Computed values

formula	space group	system	functional	result	lab value
BaSrZrTiO6	F-43m	-	DFT (PBEsol)	average high-frequency dielectric constant 5.517	-
rock-salt RbF	Fm-3m	1 GPa	DFT (PBE)	theoretical minimum direct energy gap 6.063 eV	RbF (Fm-3m) at ambient pressure: band gap = 10.3 eV
GaOI	Pca21	-	DFT (r2SCAN)	DOS effective mass of electrons mde 0.30 m_0; lightest principal electron mass 0.27 m_0; largest principal value of the conduction-band effective mass tensor 0.35 m_0; vertical energy gap from the conduction band edge to the next band up 2.70 eV; valence-band DOS effective mass 2.23 m_0; hole effective mass in the lightest direction 0.59 m_0	-
delafossite LaCuO2	-	-	DFT (PBEsol)	density ρ 5.505 g/cc; average nearest-neighbor distance ⟨dNN⟩ 1.949 Å; a-axis length 3.821 Å; unit-cell parameter c 16.77 Å; mean distance between the lanthanum site and the 6 closest atoms 2.424 Å	a = 3.83, c = 17.1 Å (diffraction)